The element gadolinium has a first electron affinity of 0.21 eV. The first electron affinity of oxygen is 1.46 eV. Potassium's first electron affinity is 0.50 eV. What is the first electron affinity of xenon? It is zero or negative, since the atom doesn't bind an extra electron.